Crystal	Symmetry	System	Theory	Remark	Result	experiment
Mg₃MoN₄	Pmn2₁	hydrogen interstitial	HSE06	further charges may be stable	(+/-) thermodynamic transition level above the valence band edge 3.03 eV; (+/-) thermodynamic transition level below the conduction band edge 1.23 eV	-
double perovskite Ba₂LuRuO₆	-	-	r²SCAN	-	magnetic moment 0.00 Bohr magnetons per atom	-
Ti₄VN	Cmc2₁	-	r²SCAN	-	Vzz(V) 1.14 ×10²¹ V/m²; asymmetry parameter η of the V EFG tensor 0.23; magnitude of e²qQ/h at the V site 1.43 MHz; position of the highest-frequency peak in the vanadium NQR spectrum 0.305 MHz; Vzz(N) 1.19 ×10²¹ V/m²; asymmetry parameter η of the N EFG tensor 0.15	-
ZnAlVO₄	Imma	-	HSE06	-	computed energy gap 2.76 eV	-
NaTlSn₂I₆	R3	-	r²SCAN+rVV10	-	distance between the nearest tin and iodine atoms 3.08 Å; distance between the nearest sodium and iodine atoms 3.19 Å; distance between the nearest thallium and iodine atoms 3.41 Å	-
ZrAs	Fm-3m	(110) surface, ending in ZrAs over ZrAs	r²SCAN	-	work function 3.93 eV	-
Na2W2O7	Cmce	-	r²SCAN	-	cell volume per atom 14.3 Å³/atom	volume 14.36 Å³/atom (diffraction)
Y4Fe3IrSi4	P-4m2	-	r²SCAN	-	μ0M 0.024 T; spin polarization P at the Fermi energy 34 %	-
LaTa₂Ni₉	R-3m	-	r²SCAN	-	La 5d projected DOS at the Fermi level (states/eV per La atom) 0.38; La 4f projected DOS at the Fermi level (states/eV per La atom) 0.047; Ta 5d projected DOS at the Fermi level (states/eV per Ta atom) 1.08; Ni 3d projected DOS at the Fermi level (states/eV per Ni atom) 0.51	-
chalcopyrite CuGaTe₂	-	-	PBE	-	ΔHf -0.28 eV/atom	formation enthalpy -168.2 kJ/mol
PtAg₃	Pm-3m	-1% uniaxial strain parallel to [001]	MACE-MPA-0 (machine-learned potential)	-	cell volume per atom 17.2 Å³/atom	-
Pd₂AsTe	P2₁/c	-	r²SCAN	-	free-carrier plasma frequency 3.23 eV; rms Fermi velocity ⟨v_F²⟩^(1/2) 4.00 ×10⁵ m/s; product of electrical resistivity ρ and carrier mean free path λ 20.3 ×10⁻¹⁶ Ω m²; lowest plasma frequency ωp 2.48 eV; Drude plasma energy (maximum over directions) 4.06 eV; best-axis ρλ 13.9 ×10⁻¹⁶ Ω m²	-
α-Pt₂Si	-	-	HISS	-	density of electronic states g(E) within roughly 0.4 eV on either side of the Fermi level 0.198 states/eV per atom	-
VOF₃	P2₁/c	hydrogen interstitial	r²SCAN+rVV10 with HSE06 band edges	-	unpaired-spin count for q = +1 0.00; unpaired-spin count for q = 0 1	-
RhPS	P2₁3	600 K	r²SCAN	-	size of cubic forces relative to harmonic forces in per cent for classical thermal motion 14; percentage of the inverse lifetime of heat-carrying phonons due to four-phonon collisions 4; coherence contribution to lattice thermal conductivity in percent 1	-
KTl	Cmce	-	r²SCAN	-	modulus of rigidity (G) 4.2 GPa; tensile modulus 11.3 GPa; Poisson ratio (ν) 0.34; ρ 5.04 g cm⁻³; bulk modulus (K) 11.7 GPa; elastic anisotropy index Aᵁ 8.2	-